Within DFT-r2SCAN, BaCrO4 (space group Pnma) is found to have an elastic stiffness coefficient c33 of 107 GPa, an elastic stiffness coefficient c44 of 1.6 GPa and an elastic stiffness coefficient c66 of 18.1 GPa.
yttrium palladium zinc germanide (YPdZnGe2) (space group I-4m2) was studied in DFT-HSE06, where its elastic stiffness coefficient c33 equals 193.2 GPa, its elastic stiffness coefficient c44 equals 63.31 GPa, its Poisson's ratio from the Hill-averaged bulk and shear moduli equals 0.277, its polycrystalline longitudinal sound velocity equals 4.914 km s⁻¹, its isotropic aggregate V_S equals 2.728 km s⁻¹ and its Debye temperature derived from elastic moduli equals 345.1 K.
the Au-Li compound Au8Li (space group I4/mmm) (at the lattice parameters of Pt8Li) was studied in DFT-r2SCAN, where its elastic stiffness coefficient c33 equals 317.9 GPa, its elastic stiffness coefficient c44 equals 72.43 GPa, its Poisson's ratio from the Hill-averaged bulk and shear moduli equals 0.418, its polycrystalline longitudinal sound velocity equals 4.230 km s⁻¹, its isotropic aggregate V_S equals 1.589 km s⁻¹ and its Debye temperature derived from elastic moduli equals 218.6 K.
titanium tin niobium telluride (TiSn2NbTe8) (space group P3m1) was studied in r²SCAN+D3(BJ), where its elastic stiffness coefficient c33 equals 27.02 GPa, its elastic stiffness coefficient c44 equals 9.71 GPa and its Poisson's ratio from the Hill-averaged bulk and shear moduli equals 0.267.
Within r²SCAN0, AlB2-type ScB2 (space group P6/mmm) is found to have an elastic stiffness coefficient c33 of 426 GPa, an elastic stiffness coefficient c44 of 200 GPa and an elastic stiffness coefficient c66 of 242 GPa.
cesium thallium bromide (Cs4TlBr5) (space group I4) was studied in DFT (LDA), where its elastic stiffness coefficient c33 equals 46.33 GPa, its elastic stiffness coefficient c44 equals 3.64 GPa, its Poisson's ratio from the Hill-averaged bulk and shear moduli equals 0.329, its polycrystalline longitudinal sound velocity equals 2.654 km s⁻¹, its isotropic aggregate V_S equals 1.340 km s⁻¹ and its Debye temperature derived from elastic moduli equals 130.7 K.
Within DFT-r2SCAN, ordered Ba0.5Ca0.5Te (space group R-3m) is found to have an elastic stiffness coefficient c33 of 57.21 GPa, an elastic stiffness coefficient c44 of 27.54 GPa, a Poisson's ratio from the Hill-averaged bulk and shear moduli of 0.251, a polycrystalline longitudinal sound velocity of 3.647 km s⁻¹, an isotropic aggregate V_S of 2.103 km s⁻¹ and a Debye temperature derived from elastic moduli of 206.7 K.
thallium tin gallium fluoride (TlSnGaF6) (space group P3) was studied in DFT-PBEsol, where its elastic stiffness coefficient c33 equals 14.22 GPa, its elastic stiffness coefficient c44 equals 10.60 GPa, its Poisson's ratio from the Hill-averaged bulk and shear moduli equals 0.262, its polycrystalline longitudinal sound velocity equals 2.319 km s⁻¹, its isotropic aggregate V_S equals 1.317 km s⁻¹ and its Debye temperature derived from elastic moduli equals 169.8 K.
Ba3PtAu2P3 (space group R32) was studied in DFT-HSE06, where its elastic stiffness coefficient c33 equals 110.6 GPa, its elastic stiffness coefficient c44 equals 29.94 GPa, its Poisson's ratio from the Hill-averaged bulk and shear moduli equals 0.277, its polycrystalline longitudinal sound velocity equals 3.814 km s⁻¹, its isotropic aggregate V_S equals 2.119 km s⁻¹ and its Debye temperature derived from elastic moduli equals 239.7 K.
tungsten boride (WB4) (space group P63/mmc) was studied in PBE+D3, where its elastic stiffness coefficient c33 equals 1010 GPa, its elastic stiffness coefficient c44 equals 170 GPa and its elastic stiffness coefficient c66 equals 225 GPa.
Within DFT-PBEsol, C15 Mo2Zr (space group Fd-3m) is found to have an elastic stiffness coefficient c33 of 271 GPa, an elastic stiffness coefficient c44 of 66.2 GPa and an elastic stiffness coefficient c66 of 66.2 GPa.
BiAgCs2Cl6 double perovskite (space group Fm-3m) was studied in SCAN, where its elastic stiffness coefficient c33 equals 50.2 GPa, its elastic stiffness coefficient c44 equals 9.5 GPa and its elastic stiffness coefficient c66 equals 9.5 GPa. As measured, it has a C44 of 8.6 GPa (give or take 1, at 293 K, by Brillouin light scattering, on a single crystal).